With HSE06, we obtain for a tantalum–vacancy defect pair (Ta_{Hf}–V_{Hf}) in HfZrO4 (No. 7) (ordered alloy) (remark: Ta_Hf–v_Hf(-4) may not be converged; v_Hf can rearrange into a lower defect) a binding energy (positive if they attract) (Ta_Hf(0) + v_Hf(-4) → Ta_Hf–v_Hf(-4)) of 0.19 eV.
Calculations on an antimony atom occupying a selenium lattice site in TeSe (No. 1) (Wyckoff position 1a (0.73, 0.77, 0.84)) with DD-RSH-CAM yield a transition level above valence band (0/-1) of 0.00 eV and a transition level below conduction band (0/-1) of 0.89 eV.
Calculations on YCoGe2 (No. 63) with r²SCAN yield a states at the Fermi level of 0.43 per eV per atom.
Calculations on Hf4Nb2Al3C3 (No. 15) with r2SCAN+SOC yield a density of states within about 0.4 eV of the Fermi level of 0.332 states/eV per atom.
With r2SCAN+rVV10, we obtain for Y26.2Sc8.7Zr3.7Hf2.9O43.8N14.6 glass (remark: a learned potential made the glass) a mean Born charge (Hf) of 4.43 e, a mean Born charge (N) of -3.09 e, a mean Born charge (O) of -2.55 e, a mean Born charge (Sc) of 3.47 e, a mean Born charge (Y) of 3.69 e and a mean Born charge (Zr) of 4.53 e.
Calculations on MgZr4(PO4)6 (No. 7) with r²SCAN yield an energy above hull of 6 meV/atom, a cohesive energy of 6.19 eV/atom and a density of 3.21 g/cm³.
With r²SCAN, we obtain for K2Sn2Si2O7 (No. 164) (300 K) a cubic forces at classical thermal displacements percent of harmonic of 16, a four phonon percent of heat carrying phonons scattering of 14 and a tunnelling percent of conductivity of 6.
Calculations on a tin atom occupying a silicon lattice site in SiP (No. 164) (site fraction 1/18) with r²SCAN yield a calculated widest gap near the Fermi level of 0.584 eV and a calculated gap between filled and empty levels of 0.584 eV. In experiments on undoped SiP (Cmc21), the band gap is 1.71 eV.